{"compound": "Al₂ZrO₅", "space_group": "#63", "system": "+0.5% (001) biaxial strain", "method": "r²SCAN", "wavenumber of the lowest-lying optical phonon at the Brillouin zone centre (negative if imaginary) [cm^-1]": -36.54, "orientationally averaged electronic relative permittivity εr,∞": 3.443, "direction-averaged n(0)": 1.856}
{"compound": "La₂SiP", "space_group": "#12", "method": "HSE06", "calculated energy gap [eV]": 0.00}
{"compound": "Sr₂O(SO₄)", "space_group": "#12", "method": "r2SCAN0", "remark": "without LO-TO splitting", "highest optical phonon frequency at Γ [cm^-1]": 1208}
{"compound": "Y₆InBiC₂", "space_group": "#225", "method": "HSE06", "bulk elastic modulus [GPa]": 83}
{"compound": "NiSi₂", "space_group": "#225", "method": "r²SCAN", "real part of the dielectric function at 633 nm": 13, "imaginary dielectric function ε2(633 nm)": 11}
{"compound": "BiCuOSe", "space_group": "P4/nmm", "expt.": "bulk modulus 83 GPa (powder, synchrotron XRD in diamond anvil cell)", "method": "r2SCAN+D3", "bulk elastic modulus [GPa]": 92}
{"compound": "Y₃IrO₆", "space_group": "#148", "system": "Vac_Y center", "method": "r2SCAN with HSE06 band edges", "remark": "further charges may be stable", "zero-phonon energy for electron capture at a centre of charge -2 [eV]": 2.10, "E_rel (e⁻ capture at q = -2) [eV]": 0.52, "avg. phonon energy (e⁻ capture at q = -2) [meV]": 73, "lower-bound estimate of the Huang–Rhys parameter S for electron trapping in charge state -2": 7.2, "classical CC-diagram barrier to nonradiative electron trapping by a defect of charge -2 [eV]": 1.18, "photoluminescence peak energy for radiative recombination of a conduction-band electron with the defect in charge state -2 [eV]": 1.58}
{"compound": "Sc₂WO₆", "space_group": "#136", "system": "conduction electrons", "method": "r2SCAN + spin-orbit coupling", "thermoelectric power at 600 K and a carrier density of 1e+18 cm⁻³ [uV/K]": -730, "thermoelectric power at 600 K and a carrier density of 1e+19 cm⁻³ [uV/K]": -532, "thermoelectric power at 600 K and a carrier density of 1e+20 cm⁻³ [uV/K]": -334, "thermoelectric power at 600 K and a carrier density of 1e+21 cm⁻³ [uV/K]": -140}
{"compound": "ScAu6In", "space_group": "C2/m", "method": "r²SCAN", "elastic constant C11 [GPa]": 180, "elastic constant C12 [GPa]": 119, "elastic constant C13 [GPa]": 103, "elastic constant C22 [GPa]": 155, "elastic constant C23 [GPa]": 118, "elastic constant C33 [GPa]": 152}
{"compound": "KAgZn3S3O", "space_group": "Cm", "method": "SOGGA", "remark": "doubtful", "reciprocal of the direction-averaged inverse hole effective mass [m_e]": 1.048}
{"compound": "CsCl-type FeRh", "method": "r²SCAN", "bulk elastic modulus [GPa]": 216}
{"compound": "alpha-CsSO₂F", "method": "r2SCAN + spin-orbit coupling", "spin splitting of the valence band [meV]": 0.00, "VB spin-splitting coefficient α [eV Å]": 0.00, "CB spin splitting [meV]": 0.00, "linear spin-splitting coefficient of the conduction band [eV Å]": 0.00}
{"compound": "Y₄Te₃Se₄", "space_group": "#12", "method": "r2SCAN+rVV10", "hull distance [meV per atom]": 11, "cohesive energy Ec [eV per atom]": 5.08, "crystal density [g/cc]": 5.38, "heat of formation with spin-orbit effects included [eV per atom]": -1.830}
{"compound": "Pt₂ZnGa₂", "space_group": "#127", "system": "(100) facet, 13.9 Å slab", "method": "PBEsol", "calculated energy gap [eV]": 0.00}
{"compound": "HgCd₇Te₈", "space_group": "#216", "system": "(110) facet, Cd₄Te₄-terminated, with HgCd₃Te₄ beneath and, on the other side, HgCd₃Te₄-terminated, with Cd₄Te₄ beneath", "method": "r2SCAN+rVV10", "average surface energy of the two slab faces [J m⁻²]": 0.36, "directionally averaged mean tensile surface stress f [N/m]": 0.3}
{"compound": "Cs₂CuHgBr₆", "space_group": "#139", "method": "r2SCAN+U+rVV10", "hull distance [meV per atom]": 0.0, "crystal density [g/cc]": 5.15, "heat of formation with spin-orbit effects included [eV per atom]": -1.161}
{"compound": "Y4AuZn2Al", "space_group": "R-3m", "method": "r²SCAN", "ε2^inter(0.5 eV)": 49, "ε2^inter(0.75 eV)": 24, "ε2^inter(1 eV)": 18, "ε2^inter(1.25 eV)": 18, "ε2^inter(1.5 eV)": 21, "ε2^inter(2 eV)": 17}
{"compound": "In₂W₃O₁₂", "space_group": "#60", "system": "(010) facet, terminated by 4 O, with W and 2 W beneath", "method": "r²SCAN", "specific surface energy [J m⁻²]": 0.67}
{"compound": "C5H8F4N2O", "space_group": "C2/c", "method": "r2SCAN+rVV10", "magnitude of the N quadrupole coupling constant [MHz]": 9.56, "highest N NQR frequency [MHz]": 8.05}
{"compound": "RbIn₃O₅", "space_group": "#62", "method": "r2SCANh", "volume per atom [Å³/atom]": 15.1}
{"compound": "Sc₄GeCSb", "space_group": "#63", "method": "r²SCAN", "C 2p electron count per atom (filled states)": 3.5, "centroid of the occupied C 2p PDOS (EF = 0) [eV]": -3.19, "Sb 5s electron count per atom (filled states)": 1.6, "centroid of the occupied Sb 5s PDOS (EF = 0) [eV]": -10.30, "Sb 5p electron count per atom (filled states)": 4.0, "centroid of the occupied Sb 5p PDOS (EF = 0) [eV]": -3.51}
{"compound": "BaHfP2O8", "space_group": "P-3m1", "method": "DD-RSH-CAM", "calculated lowest direct band-gap energy E_dir [eV]": 8.615, "median optical excitation energy [eV]": 15.91}
{"compound": "ZrS₂I₂", "space_group": "#12", "method": "r2SCAN+rVV10", "formation energy [eV per atom]": -1.11}
{"compound": "Mg4Pt7Si6", "space_group": "Im-3m", "method": "r²SCAN", "Drude plasma energy ħΩ_p [eV]": 1.41, "rms Fermi velocity ⟨v_F²⟩^(1/2) [×10⁵ m/s]": 2.96, "product of electrical resistivity ρ and carrier mean free path λ [×10⁻¹⁶ Ω m²]": 77.3}